1. AlVMoO7 (Pnma): DFT-r2SCAN formation energy -2.5 eV/atom
2. Fe3Pt (I4/mmm): DFT-r2SCAN density 11.56 g/cm³, energy above competing phases 27 meV/atom, cohesive energy 5.10 eV/atom, states at Fermi level 0.68 per eV per atom
3. NaCl-type strontium selenide: SevenNet-l3i5+D3(BJ) (machine-learned potential) volume 30 Å³/atom; vs measured: volume 30.23 Å³/atom (diffraction)
4. AgBiGe3Te5 (R3m): r2SCAN+rVV10 density 7.04 g/cm³, energy above competing phases 44 meV/atom, cohesive energy 3.12 eV/atom
5. LaN (Cmcm): DFT-r2SCAN density 6.44 g/cm³, cohesive energy 5.74 eV/atom; vs measured: LaN (Fm-3m): density 6.73 g/cm³, cohesive energy 289 kcal/mol (six-coordinate structure)
6. MgAu3 (I4/mmm): DFT-PBE shear modulus 32 GPa, Young's modulus 87 GPa
7. TiCuAl (Imma): DFT-r2SCAN largest atomic moment 0.97 μB, magnetisation 0.35 T, size of the spin polarisation at Fermi level 15 %, lead of parallel spins over the best other order 31 meV per magnetic atom
8. K2SnSe3 (C2/m): DFT-r2SCAN volume 35 Å³/atom
9. Sn2TeCl2 (C2/m): r2SCAN+rVV10 net magnetic moment 0.0 μB/atom
10. V4CrIrSi2 (Pm): DFT-r2SCAN largest atomic moment 1.17 μB, magnetisation 0.04 T, size of the spin polarisation at Fermi level 8 %
11. 2H-CuInO2 (P63/mmc), at 8 GPa: DFT-PBEsol lowest optical phonon at the zone centre (negative if imaginary) 29.34 cm⁻¹, mean lattice thermal conductivity at 300 K 25.44 W/(m K), lattice thermal conductivity across the c axis at 300 K 23.59 W/(m K), lattice thermal conductivity along the c axis at 300 K 29.13 W/(m K), mean lattice thermal conductivity at 300 K with a single isotope of each element 25.81 W/(m K)
12. aluminum-doped 4H-SiC with a doping concentration of 10^18.3 cm⁻³, grown at 1500 °C, an anion share of 0.6 and a hydrogen pressure of 10^−1 bar: r2SCAN (remark: hydrogen from H2 or its compound with the anion, whichever gives it the lower chemical potential; an upper limit) log10 of the compensating charge per cm³ 12